Simulation summary

Calculations on monoclinic BaSr<sub>4</sub>O<sub>5</sub> (C2/m) with r2SCAN yield a shear elastic modulus of 53 GPa and a modulus of elasticity of 133 GPa. Calculations on cubic Li<sub>3</sub>TlMg<sub>4</sub>F<sub>12</sub> (Im-3) with r2SCAN yield a η of the EFG at Mg of 0.00, a Mg NQCC (absolute value) of 2.71 MHz, a max. NQR freq. (Mg) of 0.812 MHz, a V<sub>zz</sub>(F) of 3.70 ×10²¹ V/m² and a η of the EFG at F of 0.59. With PBEsol, we obtain for a neutral missing Ba atom (v<sub>Ba</sub>) (4-fold site) in triclinic Ba<sub>8</sub>IrO<sub>2</sub> (P-1) (33-atom supercell) an electronic DOS in a window of about ±0.4 eV centered on the Fermi energy of 0.892 states/eV per atom. With r2SCAN, we obtain for orthorhombic Ho<sub>3</sub>Ir (Pnma) a shear elastic modulus of 23.3 GPa, a modulus of elasticity of 62.5 GPa, a Poisson coefficient of 0.34, a mass density of 11 g/cm³, a bulk modulus (K) of 66.2 GPa and an elastic anisotropy index Aᵁ of 1.0. With r2SCAN, we obtain for tetragonal Ca<sub>2</sub>Ni<sub>4</sub>RhSb<sub>3</sub> (P-4m2) a V<sub>zz</sub>(Ca) of -0.57 ×10²¹ V/m², a η of the EFG at Ca of 0.08, a Ca NQCC (absolute value) of 0.563 MHz, a max. NQR freq. (Ca) of 0.121 MHz, a V<sub>zz</sub>(Rh) of 2.00 ×10²¹ V/m² and a η of the EFG at Rh of 0.00. Calculations on a SiC(110) (F-43m)/cubic SrO(100) stack with r2SCAN+rVV10 yield a work of separation (WoS) of 0.977 J m-2, a shortest distance across the interface of 1.65 Å and an interfacial dipole shift of 2.06 eV. With HSE06, we obtain for C49 zirconium disilicide (at 12 GPa) a frequency of the lowest Γ-point optical mode (negative values denote imaginary frequencies) of 181.1 cm⁻¹. Calculations on tetragonal BaBe<sub>2</sub>P<sub>2</sub> (I4/mmm) with EV93 yield a hole effective mass m<sub>h</sub>* harmonically averaged over directions of 0.243 m_e. With HSE06, we obtain for triclinic Na<sub>2</sub>PdCr<sub>2</sub>O<sub>8</sub> (P-1) a calculated band-gap energy of 2.47 eV. Calculations on a F–B defect pair (F<sub>N</sub>–B<sub>Ga</sub>) in hexagonal gallium nitride with HSE06 yield a metastable E(+/0) - E<sub>VBM</sub> of 2.08 eV and a metastable E<sub>CBM</sub> - E(+/0) of 1.11 eV. With r2SCAN, we obtain for Ca4Al2Si2O11 (C2) (at 600 K) a Λ<sub>median</sub> of heat-carrying phonons of 2.2 nm, a median velocity of the phonons responsible for heat conduction of 3.5 km/s and a τ<sub>median</sub> of heat-conducting phonons of 0.69 ps. With HSE06 + spin-orbit coupling, we obtain for mobile holes (h⁺) in trigonal BaMg<sub>5</sub>Sb<sub>4</sub> (P-3m1) a highest power factor normalised by the relaxation time at room temperature of 3.1 ×10¹⁰ W/(m K² s) and a highest power factor normalised by the relaxation time at 600 K of 9.1 ×10¹⁰ W/(m K² s). Calculations on EuSn2Br6 (R-3m) with r2SCAN+rVV10 yield a partial DOS of Eu 5d states at E<sub>F</sub> per eV and Eu atom of 0.007, a partial DOS of Eu 4f states at E<sub>F</sub> per eV and Eu atom of 1.67, a partial DOS of Sn 5s states at E<sub>F</sub> per eV and Sn atom of 0.00, a partial DOS of Sn 5p states at E<sub>F</sub> per eV and Sn atom of 0.010 and a partial DOS of Br 4p states at E<sub>F</sub> per eV and Br atom of 0.004. Calculations on hexagonal BaSrCu<sub>4</sub>Si<sub>2</sub> (P-6m2) with r2SCAN yield a bulk resistivity times mean free path along the axis where the product is largest of 32.7 ×10⁻¹⁶ Ω m². With WC, we obtain for ullmannite-type IrBiSe (under uniaxial strain of +1.6% in the [111] direction) a calculated minimum vertical band gap of 0.981 eV. Calculations on Al on Zr's site next to N on O's site in monoclinic ZrO2 (P21/c) with PBE0 (remark: the host may rearrange around Al_Zr–N_O(0)) yield an E(2+/0) - E<sub>VBM</sub> of 2.82 eV and an E(0/2−) - E<sub>VBM</sub> of 2.91 eV. With BEEF-vdW, we obtain for AlB2-type magnesium diboride (P6/mmm) a shear modulus of a randomly oriented polycrystal of 121 GPa, an E (polycrystalline average) of 286 GPa, a Poisson's ratio (polycrystalline average) of 0.182, a stiffness matrix element C11 of 427 GPa, a stiffness matrix element C12 of 58.1 GPa and a stiffness matrix element C13 of 37.0 GPa. As measured, it has a shear modulus of 115.6 GPa (polycrystal, 295 K, resonant ultrasound spectroscopy), a Young's modulus of 273.5 GPa (ceramic, resonant ultrasound spectroscopy) and a Poisson's ratio of 0.181 (ceramic, resonant ultrasound spectroscopy). With r2SCAN, we obtain for tetragonal NbRu<sub>2</sub>Pt (P4/mmm) a volume-specific absorption cross-section σ<sub>abs</sub>/V of a small sphere in H₂O (400–700 nm) of 6.6 μm²/μm³ and a volume-specific absorption cross-section σ<sub>abs</sub>/V of a small sphere in H₂O (700–1350 nm) of 3.3 μm²/μm³. With r2SCAN, we obtain for A15 V<sub>3</sub>Rh a plasma frequency of 3.8 eV, an RMS Fermi speed of 0.39 ×10⁶ m/s, a logarithmic average phonon frequency ω<sub>log</sub> of 25 meV, a coupling-weighted RMS phonon energy of 27 meV, an EPC constant λ × second moment of the phonon energy ⟨ω²⟩ of 200 meV² and a phonon energy at 50% of the integrated e-ph coupling strength λ of 26 meV. Calculations on a dilute Sn impurity in famatinite Cu<sub>3</sub>SbS<sub>4</sub> with r2SCAN (remark: it replaces Sb; with a chemical potential of -0.85 eV for the replaced atom) yield a solution energy relative to the elemental solute of -1.94 eV. Calculations on orthorhombic CrFe (Cmme) with r2SCAN yield a real relative permittivity (n² − k²) at 633 nm of -0.29 and an imaginary part of the dielectric constant at a wavelength of 633 nm of 33. With r2SCAN, we obtain for orthorhombic Ag<sub>4</sub>Au<sub>8</sub>Ga (Pmm2) a N(E<sub>F</sub>) including spin-orbit coupling of 0.26 per eV per atom. With r2SCAN, we obtain for rhombohedral Au<sub>2</sub>SiBi (R-3m) an occupation n_6p per Bi atom of 3.1 and a centre of gravity of the occupied Bi 6p states with respect to the Fermi energy of -3.30 eV. With r2SCAN shifted to the HSE06 gap, we obtain for trigonal zirconium molybdate (P-3m1) a refractive index in the long-wavelength limit of 1.97, an optical dielectric constant of 3.89, a refractive index at a wavelength of 589 nm of 2.03, an optical anisotropy Δn in the long-wavelength limit of 0.053, a Δn at 589 nm of 0.055 and an Abbe coefficient of 24. Calculations on CaAu2BiSb (P21/m) with r2SCAN+rVV10 yield an ε″ (interband, 3 eV) of 16 and an ε″ (interband, 5 eV) of 6.0. Calculations on orthorhombic Li<sub>5</sub>SbSe<sub>4</sub> (Immm) with HSE06 yield a calculated band-gap energy of 1.50 eV. With r2SCAN+rVV10, we obtain for monoclinic La<sub>4</sub>SiSe<sub>2</sub>S (P2/m) a partial DOS of La 5d states at E<sub>F</sub> per eV and La atom of 0.60, a partial DOS of La 4f states at E<sub>F</sub> per eV and La atom of 0.10, a partial DOS of Si 3p states at E<sub>F</sub> per eV and Si atom of 0.14, a partial DOS of Se 4p states at E<sub>F</sub> per eV and Se atom of 0.066 and a partial DOS of S 3p states at E<sub>F</sub> per eV and S atom of 0.040. With r2SCAN, we obtain for tetragonal Sr<sub>2</sub>Au<sub>5</sub>Al (I4mm) a DOS at the Fermi level of 0.43 per eV per atom. Calculations on Nb4Rh4Bi3Sb (P-43m) with MACE-MPA-0 (machine-learned potential) yield a ΔE<sub>f</sub> of -0.14 eV/atom. Calculations on rhombohedral PbSnSSe (R3m) (at 1.5 GPa) with HSE06 yield a calculated minimum vertical band gap of 0.214 eV. Calculations on Fm-3m Au(111) on I4/mmm BaO2(001) with r2SCAN+rVV10 with HSE06 band edges (remark: this method failed a lab check: a barrier's change between two metals on one substrate) yield a Schottky barrier to the conduction band of 2.51 eV and a Schottky barrier to the valence band of 1.34 eV. With strained cells' stresses (r2SCAN), we obtain for monoclinic zirconium nitride fluoride (P2<sub>1</sub>/c) a P-wave modulus M as provided to AMSET of 249 GPa.